1. wurtzite GaN in P63mc, C on N's site next to Ca on Ga's site: HSE06 hybrid DFT total magnetic moment in charge state +2 0 μB, total magnetic moment in charge state -1 1 μB, total magnetic moment in charge state -2 0 μB
2. Ba3Fe2ZrTi2Ge2N6 in P4/nmm: GGA-PBEsol cell volume per atom 15.5 Å³ per atom
3. La₃Pd₄Ga₄ in Immm, orthorhombic: optB88-vdW mean density of states in a window of roughly ±0.4 eV centred on EF 0.764 states/eV per atom
4. NaSi₃BO₈ in P-1, triclinic: RPBE, Reuss's bound, as under hydrostatic pressure incompressibility 57 GPa [experimental value: bulk modulus 68.7 GPa (triclinic feldspar, B ordered in T1o, high-pressure powder X-ray diffraction)]
5. Al₂Te₃ (aluminum telluride) in I4₁md, tetragonal: PET-OMat-S (machine-learned potential) (remark: without LO-TO splitting) ω_max(Γ) 379 1/cm
6. Mg₆Sn₂N in Fm-3m, cubic: r2SCAN meta-GGA incompressibility 59 GPa
7. YTi₂Ge₂ in I4/mmm, tetragonal: GGA-PBEsol cell volume per atom 18.6 Å³ per atom
8. Rb₂TaTe₃ in P-1, triclinic: r²SCAN+rVV10 shifted to the HSE06 gap calculated absorption onset relative to the band gap 0.05 eV, absorption threshold for vertical transitions at α = 10 μm⁻¹ 2.59 eV, direct optical absorption coefficient α at λ = 589 nm 2.8 per μm, theoretical maximum power conversion efficiency of a 0.5 μm thick solar cell from direct absorption 24.0 %
9. Y2Pd6Si in Fm-3m: r2SCAN meta-GGA electric field gradient Vzz at Y 0.00 ×10²¹ V/m², electric field gradient Vzz at Pd -5.45 ×10²¹ V/m², asymmetry parameter of the electric field gradient at Pd 0.00, magnitude of CQ(Pd) 87.0 MHz, highest Pd NQR frequency 26.1 MHz, electric field gradient Vzz at Si 0.00 ×10²¹ V/m²
10. Bi₂GeO₅ in Cmc2₁, orthorhombic, +2% (001) biaxial strain: HSE06 hybrid DFT calculated band gap Eg 3.86 eV [experimental value: Bi2GeO5 (orthorhombic, Cmc21): optical gap 3.35 eV (powder, nanostructure, from absorption edge near 370 nm, nanosheet microflowers, UV-vis diffuse reflectance)]
11. Ca₈Pt₂Ga in C2/m, monoclinic: r2SCAN meta-GGA absorption cross section per unit volume of a small sphere in water from 400 to 700 nm 39 μm²/μm³, absorption cross section per unit volume of a small sphere in water from 700 to 1350 nm 6.2 μm²/μm³
12. Mg₃Sb₂ (magnesium antimonide) in P-3m1, trigonal, Sc incorporated on the Mg sublattice (Sc_Mg), 1a position with (x, y, z) = (0, 0, 0): r²SCAN+rVV10 with HSE06 band edges (+1/0) CTL above the VBM 0.57 eV, (+1/0) CTL below the CBM 0.06 eV
13. Tl₄TiS₄ in P2₁/c, monoclinic: r²SCAN+rVV10 shifted to the HSE06 gap static refractive index n(0) 2.72, high-frequency dielectric constant ε∞ 7.40, optical constant n at 589 nm 3.00, birefringence in the long-wavelength limit 0.109, birefringence at 589 nm 0.146, reciprocal dispersive power 7.3
14. MgSeO₄ (magnesium selenate) in Cmcm, orthorhombic, temperature: 600 K: r2SCAN meta-GGA lattice thermal conductivity (κl) along [100] 5.3 W m⁻¹ K⁻¹, κ_lat (b axis) 3.8 W m⁻¹ K⁻¹, lattice thermal conductivity along [001] 3.7 W m⁻¹ K⁻¹
15. KLiIrBr₆ in P-31c, trigonal: r2SCAN meta-GGA mean Ir spin moment together with the spin it induces in its surroundings 1 μB
16. MoS₂ (molybdenum disulphide) in P-6m2, hexagonal: r²SCAN+rVV10 formation enthalpy -0.98 eV atom⁻¹ [experimental value: MoS2 (P63/mmc): formation enthalpy -276.1 kJ/mol (single crystal, 298 K)]